We ran r2SCAN meta-GGA on Mg$_7$Al$_{13}$ in P$\bar{3}$m1 and found that its volume is 18.9 Å³ per atom.
We ran r2SCAN meta-GGA on orthorhombic bismuth metasilicate in Cmc2$_1$ (-1% uniaxial strain parallel to [100]) and found that its volume is 13.9 Å³ per atom.
We ran r²SCAN+D3(BJ) on O in P42/mnm (at 6 GPa) and found that its volume is 12.1 Å³ per atom.
When Na2TiSi4O11 in I4/m is calculated with r2SCAN meta-GGA, the volume is 12.5 Å³ per atom. In experiments on it, the volume is 12.70 Å³/atom (diffraction).
We ran r2SCAN meta-GGA on Ca$_3$ZrO$_5$ in C2/m and found that its volume is 14.7 Å³ per atom.
We ran r²SCAN+U on CoIrO$_3$ in P$\bar{4}$2$_1$m and found that its volume is 11.0 Å³ per atom.
We ran r²SCAN+rVV10 on CaScSb$_2$ in R$\bar{3}$m and found that its volume is 28.4 Å³ per atom.
When LuHfMnNi2 in Pmmm (1 + 1 superlattice) is calculated with GGA-PBEsol, the volume is 15.8 Å³ per atom.
When Ca$_2$Hf$_7$O$_{16}$ in R$\bar{3}$ is calculated with r²SCAN+rVV10, the volume is 12.1 Å³ per atom. When it is measured, the volume is 12.21 Å³/atom (diffraction).
We ran HSEsol on Cs$_{12}$YHg$_{12}$Sb$_{11}$Se$_{36}$ in Cm (nonmagnetic calculation) and found that its volume is 31.9 Å³ per atom.
When BaMg$_2$N$_2$ in I4/mmm is calculated with r2SCAN meta-GGA, the volume is 15.8 Å³ per atom.
We ran r²SCAN+rVV10 on CaPr$_2$Sc$_2$O$_7$ in Cmc2$_1$ and found that its volume is 13.7 Å³ per atom.
We ran r²SCAN+rVV10 on a randomly mixed alloy of Te$_{0.627}$S$_{0.373}$ in P3$_1$21 and found that its volume is 31.2 Å³ per atom.
When BeAl$_2$SiP$_4$ in Pc is calculated with HSE06 hybrid DFT, the volume is 18.5 Å³ per atom.
When Hf$_4$GaSn in Pbcm ((2,2) superlattice) is calculated with r2SCAN meta-GGA, the volume is 20.8 Å³ per atom.
We ran HSE06+D3 on Ge$_2$Te$_3$ in R$\bar{3}$ and found that its volume is 31.1 Å³ per atom.
We ran GGA-PBEsol on Cs$_2$SiH$_6$ in Fm$\bar{3}$m and found that its volume is 16.1 Å³ per atom.
When TiMo$_5$ in P$\bar{3}$m1 is calculated with GGA-PBEsol, the volume is 15.3 Å³ per atom.
We ran r2SCAN meta-GGA on CaNi$_4$Ga$_6$ in P$\bar{6}$m2 and found that its volume is 14.7 Å³ per atom.
When Bi2ZnSr in Pnma, No. 62 is calculated with r²SCAN+rVV10, the volume is 29.4 Å³ per atom.
We ran PET-OMat-S (machine-learned potential) on ZnWO$_4$ (zinc tungstate) in I4$_1$/a and found that its volume is 11.7 Å³ per atom. In experiments on ZnWO4 (P2/c), the volume is 11.03 Å³/atom (diffraction).
When LiPt(SO$_4$)$_2$ in C2/m is calculated with r2SCAN meta-GGA, the volume is 11.6 Å³ per atom.
When ordered Sb$_2$Se$_{1.5}$S$_{1.5}$ in P2$_1$/m is calculated with r²SCAN+rVV10, the volume is 26.4 Å³ per atom.
When Nb$_3$V in Cmcm is calculated with GGA-PBEsol, the volume is 16.4 Å³ per atom.
When Mg$_2$AsI$_6$F in P$\bar{1}$ is calculated with HSE06 hybrid DFT, the volume is 37.7 Å³ per atom.
When FeIn$_2$S$_4$ (iron indium sulfide) in I$\bar{4}$ (-0.5% biaxial strain parallel to (110)) is calculated with PET-OMat-S (machine-learned potential), the volume is 24.6 Å³ per atom.
We ran r²SCAN+D3(BJ) on C$_4$H$_5$N$_3$Se$_5$ in P$\bar{1}$ and found that its volume is 15.8 Å³ per atom.
We ran PET-OMat (a learned potential that was trained on PBE), at its own relaxed structure and not DFT's on cotunnite-type CaH2 in Pnma and found that its volume is 11.9 Å³ per atom. In experiments on it, the volume is 12.23 Å³/atom (293 K, diffraction).
We ran r2SCAN meta-GGA on ScVO$_4$ (scandium vanadate) in P2/c and found that its volume is 10.2 Å³ per atom. Experiment gives ScVO4 (I41/amd) a volume of 11.72 Å³/atom (diffraction).
When Sr2TaNbN2O4 in P4cc (at 2.5 GPa) is calculated with HSE06 hybrid DFT, the volume is 13.0 Å³ per atom.
When C15 HfCo$_2$ is calculated with r2SCAN meta-GGA, the volume is 13.6 Å³ per atom. As measured, HfCo2 (Fd-3m) has a volume of 13.68 Å³/atom (diffraction).
When Ba2AgGa7 in P-4m2 is calculated with r2SCAN meta-GGA, the volume is 22.6 Å³ per atom.